First-principles data

C<sub>4</sub>H<sub>6</sub>LiN<sub>3</sub>O<sub>6</sub> (P-1, no. 2) by r2SCAN+rVV10 -> shortest O–H bond length 0.97 Å, shortest N–H bond length 1.03 Å, shortest C–O bond length 1.23 Å, closest N–N contact distance 1.30 Å, shortest C–N bond length 1.34 Å, shortest Li–O bond length 1.91 Å
Pd8AuP2 (C2/m) by r²SCAN -> shortest Pd–P bond length 2.33 Å, shortest Pd–Au bond length 2.70 Å
In<sub>2</sub>H<sub>2</sub>FBr<sub>3</sub> (P3m1, no. 156) by HSE06+D3 -> calculated bandgap 1.69 eV
SbSeO (I4/mmm, no. 139) by revM06 -> calculated bandgap 1.94 eV
Na<sub>3</sub>Ca<sub>2</sub>TaO<sub>6</sub> (Fddd, no. 70) by r²SCAN -> √⟨u_a²⟩ of Na at 298 K 0.097 Å, root mean square displacement (RMSD) of Na along the crystallographic b axis at 298 K 0.122 Å, √⟨u_c²⟩ of Na at 298 K 0.100 Å, √⟨u_a²⟩ of Ca at 298 K 0.077 Å, root mean square displacement (RMSD) of Ca along the crystallographic b axis at 298 K 0.073 Å, √⟨u_c²⟩ of Ca at 298 K 0.069 Å
Ca<sub>2</sub>MnWN<sub>4</sub> (Pmn2<sub>1</sub>, no. 31) by r²SCAN -> K/μ 5.03, P-wave velocity V<sub>P</sub> 5.01 km/s, sound velocity v<sub>T</sub> (shear mode) 1.99 km/s, average speed of sound 2.25 km/s, T<sub>D</sub> 270 K, κ<sub>min</sub> 0.81 W/(m·K)
Ba<sub>2</sub>SrAl<sub>2</sub>As<sub>4</sub> (C2/m, no. 12) by r2SCAN+rVV10 and r2SCAN -> mean LO phonon frequency ω<sub>LO</sub> 22 meV
C<sub>12</sub>H<sub>6</sub>CdF<sub>2</sub>N<sub>2</sub>O<sub>4</sub> (C2/c, no. 15) by r2SCAN+rVV10 (remark: elastically unstable) -> calculated density 2.35 g/cm³
PbS (100) covered by BaZrO<sub>3</sub> (100), coincidence cell 3 by r2SCAN+rVV10 with HSE06 band edges -> valence band lineup (BaZrO<sub>3</sub> measured from PbS) -2.50 eV, conduction band lineup (BaZrO<sub>3</sub> measured from PbS) 1.73 eV
In7AlAs8 (F-43m) by r2SCAN + spin-orbit coupling (remark: The undoped crystal's own electrons and holes change the coefficient by 10 μV/K or more up to 10¹⁸ per cm³ at 600 K and up to 10¹⁹ at 900 K, and the second set's often at heavier doping and lower temperature too. Those values, of which some even have their sign reversed, hang on the gap, and on giving electrons and holes the same relaxation time. r2SCAN usually makes a gap too narrow. HSE06 gives these bands a gap of 0.63 eV) -> thermoelectric power of the undoped crystal at room temperature -445 uV/K, thermoelectric power of the undoped crystal at 600 K -214 uV/K, thermoelectric power of the undoped crystal at 900 K -143 uV/K
Ti2Se3 (P21/m) by DFT-LDA -> D(E) averaged from about 0.2 eV below to about 0.2 eV above E<sub>F</sub> 0.579 states/eV per atom
La<sub>5</sub>B<sub>4</sub>N<sub>9</sub> (Pbcm, no. 57) by r2SCAN + spin-orbit coupling -> Seebeck tensor component S<sub>aa</sub> at 900 K without doping -376 uV/K, Seebeck tensor component S<sub>bb</sub> at 900 K without doping -770 uV/K, thermopower S (undoped, c direction, 900 K) -236 uV/K
MnSc<sub>3</sub>Se<sub>6</sub> (R-3, no. 148) by r²SCAN -> principal EFG component V<sub>zz</sub> at the Sc site 1.98 ×10²¹ V/m², scandium electric field gradient (EFG) asymmetry parameter 0.71, magnitude of e²qQ/h at the Sc site 10.5 MHz, position of the highest-frequency peak in the scandium NQR spectrum 2.13 MHz
A15 V<sub>3</sub>Ga (Pm-3n, no. 223) by r²SCAN -> real part of the dielectric function at 633 nm 7.2, imaginary dielectric function ε<sub>2</sub>(633 nm) 28
CaBi<sub>2</sub>O<sub>5</sub> (Cmcm, no. 63) by HSE -> calculated E<sub>gap</sub> with SO coupling 0.00 eV
UPuFeIr (F-43m) by r²SCAN -> site-resolved magnetic moment (U) 1.15 Bohr magnetons, site-resolved magnetic moment (Pu) 4.62 Bohr magnetons, site-resolved magnetic moment (Fe) -2.91 Bohr magnetons, site-resolved magnetic moment (Ir) -0.32 Bohr magnetons
CuAg<sub>14</sub>Zn (Amm2, no. 38) by r²SCAN -> mean atomic volume 16.8 Å^3/atom
HfCuSn (P6<sub>3</sub>mc, no. 186) by r²SCAN -> phonon cutoff energy 27 meV
LaMnInSe3 (Cmcm) by r2SCAN+rVV10 -> magnitude of e²qQ/h at the Mn site 25.5 MHz, position of the highest-frequency peak in the manganese NQR spectrum 7.37 MHz, principal EFG component V<sub>zz</sub> at the In site -1.80 ×10²¹ V/m², indium electric field gradient (EFG) asymmetry parameter 0.81, magnitude of e²qQ/h at the In site 33.6 MHz, position of the highest-frequency peak in the indium NQR spectrum 5.29 MHz
Sr<sub>3</sub>CaAl<sub>2</sub>Ir<sub>2</sub>SbAsO<sub>6</sub> (P4mm, no. 99) by Eliashberg theory (on r2SCAN's linear response, with PBEsol's spin-orbit correction) -> r2SCAN electronic specific heat coefficient γ, including any spin-orbit correction 19.47 mJ/(mol K²), anisotropic Eliashberg Tc with the r2SCAN functional (incl. SOC correction, if any) 7.1 K, electron-phonon coupling constant λ 1.29, isotropic Eliashberg T<sub>c</sub> 7.0 K, spread of the SC gap Δ(k) over the FS (r2SCAN, incl. any SOC correction) 39 %, clean-limit λ<sub>L</sub> (r2SCAN, SOC-corrected where applicable) 146 nm
ScB<sub>3</sub>N<sub>4</sub> (Amm2, no. 38), Imm2 order by OFR2 -> mean atomic volume 8.1 Å^3/atom
Ba<sub>2</sub>NiSbO<sub>6</sub> (Fm-3m, no. 225) by r²SCAN -> D(E) averaged from about 0.4 eV below to about 0.4 eV above E<sub>F</sub> 0.177 states/eV per atom
InPO<sub>3</sub> (P-42<sub>1</sub>c, no. 114) by r2SCAN+rVV10 -> O 2p orbital occupancy per atom 4.9, mean energy of the filled oxygen 2p states measured from the valence band edge -4.98 eV
Sr<sub>3</sub>YSn<sub>6</sub> (R-3c, no. 167) by r²SCAN -> closest Sn–Sn contact distance 2.85 Å, shortest Y–Sn bond length 3.18 Å, shortest Sr–Sn bond length 3.36 Å
Cr3Ir (Pm-3n) by r²SCAN -> a-axis lattice constant 4.716 Å; vs measured: a = 4.685 Å (experimental value quoted from ICSD 102780)
Sr<sub>2</sub>BiSnS<sub>5</sub> (Cmc2<sub>1</sub>, no. 36) by r2SCAN+rVV10 -> average Bader volume of Sr 19.4 Å³, average Bader volume of Bi 22.8 Å³, average Bader volume of Sn 19.0 Å³, average Bader volume of S 29.8 Å³
Zr8HfTiGa2 (I4/mmm) by HSE -> D(E) averaged from about 0.4 eV below to about 0.4 eV above E<sub>F</sub> 0.898 states/eV per atom
Fr<sub>2</sub>AgInBr<sub>6</sub> (Fm-3m, no. 225) by r2SCAN+rVV10 -> shortest In–Br bond length 2.69 Å, shortest Ag–Br bond length 2.81 Å, shortest Fr–Br bond length 3.89 Å
tetragonal LiYF<sub>4</sub>, at 300 K by r²SCAN -> 100 × F<sub>cubic</sub>/F<sub>harmonic</sub> at classical thermal displacements 19, percent 4-phonon contribution to τ⁻¹ of heat-carrying phonons 7, wave-like tunneling share of κ<sub>L</sub> in percent 9
wurtzite BAs (P6<sub>3</sub>mc, no. 186) by r²SCAN -> largest thickness-shear coupling k² 0.3 %, max. e31,f (clamped film) 0.21 C m⁻², maximum piezoelectric energy-harvesting figure of merit (FOM) 0.57 GPa
Sc<sub>2</sub>TeSe<sub>2</sub> (Immm, no. 71) by HSE06 + spin-orbit coupling -> thermoelectric power of the undoped crystal at 600 K 264 uV/K, thermoelectric power of the undoped crystal at 900 K 118 uV/K
MgHf<sub>5</sub>Ru<sub>6</sub> (Immm, no. 71) by r²SCAN -> Hf 5d orbital occupancy per atom 2.9, band center ε_5d − E<sub>F</sub> of occupied Hf states -2.55 eV, Ru 4d orbital occupancy per atom 7.5, band center ε_4d − E<sub>F</sub> of occupied Ru states -2.19 eV